First-principles data

- tetragonal Pb in #141: LDA (VWN) near-Fermi-level density of states (DOS, window half-width ≈ 0.2 eV) 0.600 states/eV per atom
- rhombohedral Hf₃Cd in #160: r2SCAN density 12.18 g/cm^3, decomposition energy (negative if stable) 66 meV atom⁻¹, cohesive energy Ec 5.04 eV per atom, electronic density of states at the Fermi level N(EF) 0.51 per eV per atom
- orthorhombic ScOCl in #63: r2SCAN net magnetization 0.0 μB per atom
- cubic K₃TeO₄F in #215: HSE06 calculated bandgap 5.1 eV
- Pd3Pb2Se2 in R-3m: r2SCAN+rVV10, from the optical spectrum Drude plasma frequency 2.21 eV
- trigonal SrCaLaH₇ in #156: r2SCAN density 3.38 g/cm^3, decomposition energy (negative if stable) 38 meV atom⁻¹, cohesive energy Ec 3.06 eV per atom
- Np2Ni2Sn in P4/mbm: r2SCAN net magnetization 0.0 μB per atom
- D019 Ti₃Sn: r2SCAN lattice parameter along the a axis 5.889 Å, unit cell dimension c 4.749 Å, density 6.108 g/cm^3, average distance from each atom to its closest neighbor 2.915 Å [experiment: a = 5.916, c = 4.764 Å (D0_19, Ni3Sn type), density 6 g/cm³]
- cubic PtZnSn in #216: r2SCAN+rVV10, for the best-conducting or the mean polarisation (remark: above a zero of ε1 at 2.76 eV that is too damped to count) Epl of the lowest plasmon mode (best-conducting or average polarization) 14.85 eV
- triclinic PbAs₂S₁₂ in #1: PBE ΔHf -0.1 eV per atom
- hexagonal Ba₃CoFe₂O₉ in #186: r2SCAN density 6.42 g/cm^3, decomposition energy (negative if stable) 23 meV atom⁻¹, cohesive energy Ec 5.22 eV per atom
- tetragonal Na₂AcCmPo₄ in #119: the Hubbard-I limit (on PBEsol, with multiplets scaled as the lanthanides' are) valency of the f-element ion within the Hubbard-I approximation 3, energy cost of promoting an electron from the occupied bands into the f states within Hubbard-I 3.4 eV
- CaTiO3 in R-3: PBE0 calculated bandgap 6.1 eV [experiment: CaTiO3 (Pnma): band gap 3.6 eV (approximate)]
- MnV2O6 in C2/c: r2SCAN+U net magnetization 0.6 μB per atom
- tetragonal Ba₂IrH₅ in #129: r2SCAN ΔHf -0.7 eV per atom
- olivine FePO₄ in #62: r2SCAN+U maximum local magnetic moment 3.97 μB, volume magnetization μ0M 0.00 T, energetic preference for ferromagnetism over the lowest-lying alternative ordering -56 meV per magnetic atom [experiment: ordered moment 4.15 μB (for Fe, at 2 K, by neutron diffraction, on a powder)]